First-principles data

Task: estimate the r2SCAN result for GeMg5Rh6 [Immm, orthorhombic].
Answer: volume 14.4 Å³ per atom

Task: estimate the BLYP result for Pt7Au [Fm-3m].
Answer: electronic DOS in a window of about ±0.2 eV centered on the Fermi energy 1.493 states/eV per atom

Q: What does r2SCAN give for Ru4ScZr5 [P4/mmm, tetragonal]?
A: The K_0 is 131 GPa.

Q: What does r2SCAN give for Nb4O15Sr5 [P-3c1, trigonal]?
A: The computed lowest direct bandgap is 3.45 eV.
Measurements on it find an optical gap of 4.04 eV (at an unstated temperature, from the onset of diffuse reflectance, on a powder).

Q: What does r2SCAN+rVV10 give for a Ti(0001)/Nd2O2S(0001) stack, fit 2?
A: The shortest interatomic distance across the interface is 1.92 angstrom and the interface dipole barrier is 2.32 eV.

Q: What does r2SCAN give for Ag4CuIr [I422, tetragonal] (fixed Mg4IrCu cell) (remark: without LO-TO splitting)?
A: The maximum zone-center phonon frequency (no LO-TO splitting) is 192 1/cm.

Q: What does r2SCAN give for Ag2AlS4Zn [I-4, tetragonal]?
A: The mean imaginary part of the interband dielectric function from 800 to 2500 nm is 4.7.

Task: estimate the r2SCAN result for LaPdAu4 [P-6m2].
Answer: temperature coefficient of resistivity at room temperature 0.34 % per K, ρ(77 K) 8.2 μΩ-cm, lowest 8 nm nanowire resistivity among the three axes at room temperature 27 μΩ-cm, electronic mean free path λ at room temperature weighted by contribution to the current 4.6 nm, transport relaxation time τ_tr (Drude model, 300 K) 6.5 fs and electronic thermal conductivity κ_e at room temperature estimated using the Wiedemann-Franz law 21 W/mK

Task: estimate the r2SCAN+rVV10 result for a TiAl3(101)/BaSe(100) stack (remark: this method failed a lab check: work of separation).
Answer: work of interfacial separation 0.864 J m⁻²

Q: What does r2SCAN give for Cu2LaNi [Cmcm, orthorhombic]?
A: The reflectivity (450 nm) is 48 %, the reflectivity (550 nm) is 53 %, the reflectivity (633 nm) is 53 % and the reflectivity (650 nm) is 54 %.

Q: What does r2SCAN + SOC give for LaMnN3 [P-1, triclinic]?
A: The magnetic anisotropy constant K is 0.16 MJ/m³ and the E_MCA is 0.069 meV per magnetic atom.

Task: estimate the r2SCAN result for Al2F2GeO4 [Pnma, orthorhombic].
Answer: average on-site force constant of Al 350 N/m, average on-site force constant of Ge 611 N/m, average on-site force constant of O 323 N/m and average on-site force constant of F 173 N/m

Q: What does LDA give for BiLaO4 [I41/a, tetragonal]?
A: The ΔH_f is -2.34 eV per atom.

Q: What does r2SCAN give for GaRh4Ti3 [Pmma, orthorhombic]?
A: The volume is 14.4 Å³ per atom.

Q: What does HSE06 give for electrons in the conduction band of BDyPt3 [P4mm, tetragonal]?
A: The maximum PF/τ at room temperature is 0.051 ×10¹⁰ W/(m K² s), the maximum PF/τ at 600 K is 0.10 ×10¹⁰ W/(m K² s) and the maximum PF/τ at 900 K is 0.17 ×10¹⁰ W/(m K² s).

Q: What does r2SCAN, from the optical spectrum give for Co2I2N5TeTi10 [P-4m2, tetragonal] (wavelength: 555, thickness: 200)?
A: The conduction-electron plasma energy is 2.61 eV.